First-principles data

formula	symmetry	system	theory	remark	volume [Å³/atom]	lab value
Ba2SbBr	R-3m	-	r2SCAN meta-GGA	doubtful: two programs disagree under PBEsol	42.7	-
Sc2CoGeSi	C2/m	-	r2SCAN meta-GGA	-	16.4	-
Ta2Co	I4/mcm	(110) in-plane biaxial strain of -1%	PET-OMAD-S (machine-learned potential)	-	14.9	unstrained Ta2Co (I4/mcm): volume 15.49 Å³/atom (diffraction)
C13H6Cl2N3O2	P2_1/c	(001) in-plane biaxial strain of -3%	r2SCAN+rVV10	-	11.2	unstrained C13H6Cl2N3O2 (P21/c): volume 12.42 Å³/atom (293 K, diffraction)